First-principles data

HSEsol run on LiBO2 (space group P2_1/c) finished: calculated energy gap = 7.37 eV; vs observed: optical gap 7.56 eV (vacuum-UV transmission cutoff)
r2SCAN run on orthorhombic Dy2TiO5 finished: constant-volume specific heat (Cv, 298 K) = 0.340 J/(g K)
HSE06 run on Y2MoTe3O12 (space group Pnma) finished: calculated monolayer band gap = 4.58 eV
r²SCAN+rVV10 with HSE06 band edges run on Sb2Te2S (space group R-3m), interstitial Te, in the growth that favours it most (remark: further charges may be stable) finished: formation energy (EF = Eg/2) = 2.10 eV
r2SCAN run on BaAu4Al4 (space group I4/m) finished: avg. Bader vol. (Ba) = 28.7 Å3, avg. Bader vol. (Au) = 32.6 Å3, avg. Bader vol. (Al) = 7.7 Å3
r²SCAN+rVV10 run on CoCu8 (space group I4/mmm), (001) slab, slab thickness = 5.3 Å finished: WF = 4.72 eV
r2SCAN run on Sr2BN2Br (space group R-3m) finished: net magnetization = 0.00 μB/atom
PBEsol run on Ga4Bi3As (space group R3m) finished: D(E) averaged from about 0.2 eV below to about 0.2 eV above EF = 0.113 states/eV per atom
HSE06 run on CuAlTeS (space group Cc), Ni on Cu's site finished: (0/+) CTL above the VBM = 0.30 eV, (0/+) CTL below the CBM = 2.18 eV, (−/0) CTL above the VBM = 2.26 eV, (−/0) CTL below the CBM = 0.22 eV
r2SCAN run on CaYGa3O7 (space group Cmm2) finished: mh* along b = 1.6 m_0, effective mass of holes in the a direction = 4.0 m_0, c-axis hole effective mass = 14 m_0
r²SCAN+rVV10 with HSE06 band edges run on I4/mmm SrGa4(101)/R3m molybdenum disulfide (0001) contact (remark: this method failed a lab check: a barrier's change between two metals on one substrate) finished: Schottky barrier Φn = 0.36 eV, Schottky barrier Φp = 1.05 eV
r2SCAN run on USb2 (space group Pa-3) finished: calculated energy gap = 0.00 eV; vs observed: USb2 (P4/nmm): band gap 0 eV (a metal, no gap)